Within r²SCAN, MnCu$_{4}$In (space group P6$_{3}$mc, No. 186) is found to have a formation energy of -0.1 eV per atom. Within r²SCAN, TaW$_{2}$Mo$_{3}$ (space group P4/mmm, No. 123) is found to have a formation energy of -0.1 eV per atom. Within r²SCAN, Mg$_{2}$PdAu$_{4}$Zn (space group P4/mmm, No. 123) is found to have a formation energy of -0.5 eV per atom. TmAl$_{2}$Ge$_{2}$ (space group P6$_{3}$/mmc, No. 194) was studied in r²SCAN, where its formation energy equals -0.4 eV per atom. Within r2SCAN+rVV10, TiMnSe4 (space group P2/m) is found to have a formation energy of -1.0 eV per atom. Ba$_{3}$Sc$_{4}$O$_{9}$ (space group R$\bar{3}$m, No. 166) was studied in r²SCAN, where its formation energy equals -3.5 eV per atom. Within r2SCAN+rVV10, MgHg$_{3}$S$_{4}$ (space group P$\bar{4}$3m, No. 215) is found to have a formation energy of -0.6 eV per atom. Within r²SCAN, Ta$_{5}$C$_{3}$ (space group R$\bar{3}$m, No. 166) is found to have a formation energy of -0.7 eV per atom. Within TM, Hg2CdSeTe2 (space group P3m1) is found to have a formation energy of -0.2 eV per atom. Within r²SCAN, BaVO$_{3}$Cl (space group Pnma, No. 62) is found to have a formation energy of -2.9 eV per atom. Within r²SCAN, Zr$_{3}$InC (space group Cmcm, No. 63) is found to have a formation energy of -0.7 eV per atom. ZnMnFe4O8 (space group F-43m) was studied in r2SCAN+U, where its formation energy equals -1.8 eV per atom. Sr$_{2}$GaRuO$_{6}$ (space group Pm$\bar{3}$m, No. 221) was studied in HSE06, where its formation energy equals -2.1 eV per atom. Within r²SCAN, Mn2Cu3Ga (space group R-3m) is found to have a formation energy of -0.2 eV per atom. RbZn$_{4}$P$_{3}$ (space group P4/mmm, No. 123) was studied in r²SCAN, where its formation energy equals -0.4 eV per atom. Ba3PbTe4 (space group Pmmm) was studied in r2SCAN+rVV10, where its formation energy equals -1.7 eV per atom. Within r²SCAN, Na$_{5}$CuO$_{2}$Se (space group P4/mmm, No. 123) is found to have a formation energy of -1.3 eV per atom. Within r2SCAN+U, TiV$_{3}$O$_{9}$ (space group Cc, No. 9) is found to have a formation energy of -2.5 eV per atom. InZn$_{2}$ (space group I4/mmm, No. 139) was studied in rMS-RPBEl (remark: doubtful: it includes the strain energy of another functional's geometry), where its formation energy equals 0.1 eV per atom. Within r²SCAN, BiIr2O6 (space group No. 162) is found to have a formation energy of -0.9 eV per atom. In experiments on CoAl (Pm-3m), the formation enthalpy is -108 kJ/mol, or -0.559 eV/atom. B2 CoAl was studied in r2SCAN+D4, where its formation energy equals -0.6 eV per atom. Mg$_{2}$PdBi (space group Pmma, No. 51) was studied in r²SCAN, where its formation energy equals -0.4 eV per atom. RbBiMnF$_{6}$ (space group P312, No. 149) was studied in r2SCAN+U, where its formation energy equals -2.8 eV per atom. Experiment gives PtH14C10O4 (P-1) a formation enthalpy of -686.9 kJ/mol (298.15 K, solution reaction calorimetry). PtH$_{14}$C$_{10}$O$_{4}$ (space group P$\bar{1}$, No. 2) was studied in r2SCAN+rVV10, where its formation energy equals -0.3 eV per atom. Within r²SCAN, Sr5Nb2O10 (space group C2) is found to have a formation energy of -3.1 eV per atom. Within PBEsol, CsIn3Br4 (space group Cmmm) is found to have a formation energy of -1.0 eV per atom. Within PET-MAD-S 1.6 (machine-learned potential), PbCd$_{4}$Se$_{5}$ (space group Imm2, No. 44) is found to have a formation energy of -0.7 eV per atom. Ta2NbMo3 (space group C2/m) was studied in WC (remark: doubtful: it includes the strain energy of another functional's geometry), where its formation energy equals -0.1 eV per atom. Rb$_{2}$KZrSeIF$_{4}$ (space group I4mm, No. 107) was studied in r²SCAN, where its formation energy equals -2.8 eV per atom. Within PBEsol, RhNi$_{4}$Al$_{5}$ (space group P4/mmm, No. 123) is found to have a formation energy of -0.8 eV per atom. Pt$_{2}$AgSn$_{4}$ (space group R$\bar{3}$m, No. 166) was studied in SCAN (remark: doubtful: it includes the strain energy of another functional's geometry), where its formation energy equals -0.4 eV per atom. matlockite-type BiOI was studied in BEEF-vdW, where its formation energy equals -1.0 eV per atom.